* AlScSrO4 (space group Pnma): DD-r2SCANH with spin-orbit coupling theoretical band gap 7.5 eV
* Ba2SiTe4 (space group P2_1/m): r2SCAN theoretical band gap 0.8 eV
* Ca3CoC3N3 (space group P6_3/m): r2SCAN volume 15 Å³/atom
* GaZnSc (space group P-6m2): r2SCAN density 5.74 g/cm³, energy above competing phases 7 meV/atom, cohesive energy 3.39 eV/atom, states at Fermi level 0.16 per eV per atom
* potassium tungstate (K2WO4) (space group C2/m): r2SCAN (remark: without LO-TO splitting) top optical phonon 942 cm-1; vs experiment: highest zone-centre phonon = 927 cm⁻¹ (powder, Raman spectroscopy)
* LuI2Br (space group C2/m): HSE06 with spin-orbit coupling excess of the least direct gap over the band gap with spin-orbit coupling in HSE06 0.05 eV
* Sn2TiSiO8 (space group P3m1), under 4 GPa: PBEsol volume 23 Å³/atom
* PdTa2S6 (space group C2/m), sheet, 1L: LDA cleavage energy 0.3 J/m2
* Mn4As2Te (space group I-4m2): r2SCAN+rVV10 net moment 0.0 μB/atom
* FeCrScSi2 (space group I-4m2), double counting: fixed, kelvin: 600: PBEsol+DMFT at 600 K with a fixed double counting magnetic ions' share of the states at the poorer edge of the gap by DMFT, taken as 0 if there is no gap or a wide band sets it 0.0 %
* SnMn2CaS6 (space group C2/m): r2SCAN net moment 0.0 μB/atom
* CoMn2O6H (space group P2_1): r2SCAN+rVV10 largest atomic moment 2.38 μB, magnetisation 0.00 T, lead of parallel spins over the best other order -35 meV per magnetic atom